According to DFT (r2SCAN), SrLa2Pd2 [P4/mbm] has an optical reflectivity R at 450 nm of 45 %, an optical reflectivity R at 550 nm of 54 %, an optical reflectivity R at 633 nm of 52 % and an optical reflectivity R at 650 nm of 52 %. At the r2SCAN+rVV10 and r2SCAN level, InAl3Te4 [P6_3mc] shows a band center of the strongest IR absorption of 255 cm-1, a band strength A of the most intense IR absorption of 444 km/mol, a sum of IR intensities of 1324 km/mol and a largest ω_LO among the polar modes of 433 cm-1. At the hybrid DFT (HSE06) level, interstitial H in BaIn2O4 [P21/m] (remark: further charges may be stable) shows an E(+/−) - E_VBM of 3.58 eV and an E_CBM - E(+/−) of 0.12 eV. According to r2SCAN+D3(BJ), K2NaSbO4 [I-4] has a cell volume per atom of 18 Å³/atom. At the r2SCAN with HSE06 band edges level, C on O's site in orthorhombic Ba2SiO4 [Pnma] (site 4c at 0.49 0.25 0.58) shows a number of unpaired electrons in the +4 charge state of 0.00, a number of unpaired electrons in the +2 charge state of 0.00, a number of unpaired electrons in the +1 charge state of 1, a number of unpaired electrons in the 0 charge state of 2 and a number of unpaired electrons in the -1 charge state of 1. According to hybrid DFT (HSE06), TaO(AsO4) [Pnma] has an electronic contribution to the dielectric constant of 3.27, a min ω_opt(Γ) of -45 cm-1 and a highest optical phonon frequency for q → 0 including the nonanalytic term of 1099 cm-1. At the DFT (r2SCAN) level, Sc6PdGe2 [P-62m] shows an optical dielectric constant (real part, 633 nm) of 2.8 and an ε_2 at 633 nm of 11. According to DFT (r2SCAN), YCuGa2 [Cmcm] has a formation energy from the elements of -0.6 eV per atom. According to hybrid DFT (HSE06), FeOCl-type titanium nitride iodide has a calculated band gap E_g of 0.4 eV. At the DFT (LDA) level, U8TiMo2Ru (001) [Pmmm] shows a work function φ of 4.3 eV. At the DFT (r2SCAN) level, KVF6 [R-3] shows a conduction-band effective mass of 29.00 m_0. At the DFT (r2SCAN) level, ScNiC2 [P4/nmm] shows a cell volume per atom of 10 Å³/atom. According to r2SCAN+U, Li2NiNpO6 [P1] has a hole mass 7° off the (010) normal of 1.3 m_0, a hole effective mass at 21 degrees from the crystallographic c direction of 2.8 m_0 and a hole effective mass m_h* at 23° from [100] of 4.1 m_0. At the DFT (PBEsol) level, MgZnPt2O6 [R3] shows a calculated band gap E_g of 1.1 eV. According to DFT (r2SCAN), PbCd2UO6 [R-3] has an E_hull of 53 meV/atom, an E_coh of 4.80 eV per atom, a volumetric mass density of 8.21 g/cc and a ΔE_f with SOC of -2.044 eV per atom. At the DFT (PBEsol) level, tin (Sn) [Cmce] shows a cell volume per atom of 26 Å³/atom. Experiment gives Sn (I41/amd) a volume of 27.05 Å³/atom (diffraction).